## Sr$_{2}$AgSb in Fm-3m, no. 225
GGA-PBEsol results
atomic volume: 29.9 Å3/atom

## La$_{2}$Si$_{2}$O$_{7}$ in C2/m, no. 12
r²SCAN results
atomic volume: 14.7 Å3/atom
expt.: La2Si2O7 (P-1): volume 13.17 Å³/atom (diffraction)

## BiPaMoO$_{6}$ in P-31c, no. 163
r²SCAN results
atomic volume: 14.6 Å3/atom

## C$_{4}$H$_{6}$HgN$_{8}$ in I4$_{1}$/a, no. 88
r2SCAN+rVV10 results
atomic volume: 10.7 Å3/atom
expt.: volume 11.12 Å³/atom (298 K, diffraction)

## Zr$_{4}$SnC$_{2}$Te in P-6m2, no. 187
r²SCAN results
atomic volume: 18.2 Å3/atom

## Ge2Sn5C in Pmm2
SOGGA results
atomic volume: 25.8 Å3/atom

## ZnSe in R3m, no. 160, -1% biaxial strain in the (0001) plane
LC-ωPBE results
atomic volume: 21.7 Å3/atom
expt.: unstrained ZnSe (F-43m): volume 22.76 Å³/atom (diffraction)

## IrSn in R-3m, no. 166
OFR2 results
atomic volume: 17.7 Å3/atom
expt.: IrSn (P63/mmc): volume 19.05 Å³/atom (diffraction)

## TiAuTl$_{2}$ in P4/mmm, no. 123
MACE-MPA-0 (machine-learned potential) results
atomic volume: 21.2 Å3/atom

## Sc$_{6}$O in P-31m, no. 162
r2SCAN+rVV10 results
atomic volume: 20.7 Å3/atom

## Co2RhAl8 in Immm
r²SCAN results
atomic volume: 13.8 Å3/atom

## Li$_{3}$TaO$_{4}$ in Pmn2$_{1}$, no. 31, at 2.5 GPa
GGA-PBEsol results
atomic volume: 10.2 Å3/atom
expt.: Li3TaO4 (C2/c) at ambient pressure: volume 9.43 Å³/atom (293 K, diffraction)

## PdS in P6$_{3}$/mmc, no. 194, -1% biaxial strain in the (0001) plane
MACE-MPA-0 (machine-learned potential) results
atomic volume: 16.6 Å3/atom
expt.: unstrained PdS (P42/m): volume 17.07 Å³/atom (diffraction)

## Gd$_{2}$GeAt$_{2}$ in P-3m1, no. 164
r2SCAN+rVV10 results
atomic volume: 34.7 Å3/atom

## Ti$_{2}$IrCo in R-3m, no. 166
MACE-MPA-0 (machine-learned potential) results
atomic volume: 14.4 Å3/atom

## Sr2Rh3As2 in C2/m
r²SCAN results
atomic volume: 20.8 Å3/atom

## RbK₂Tl₂In₂I₇ in R-3m
HSE results
atomic volume: 45.7 Å3/atom

## SrIr2Ga2B in P4/mmm
r²SCAN results
atomic volume: 16.9 Å3/atom

## TaAu in P4/mmm, no. 123
OFR2 results
atomic volume: 17.1 Å3/atom

## Fe$_{2}$CoPd$_{3}$Ni$_{2}$ in R3m, no. 160
r²SCAN results
atomic volume: 12.8 Å3/atom

## Y$_{4}$AsTe$_{3}$ in I4/mmm, no. 139
PET-OMat-S (machine-learned potential) results
atomic volume: 28.4 Å3/atom

## SrCuMnGe$_{2}$ in I-4m2, no. 119
TM results
atomic volume: 18.6 Å3/atom

## Er$_{4}$Ni$_{3}$Si in Pmm2, no. 25
r²SCAN results
atomic volume: 19.8 Å3/atom

## AlGaSe$_{5}$ in I-4, no. 82
HSE results
atomic volume: 25.4 Å3/atom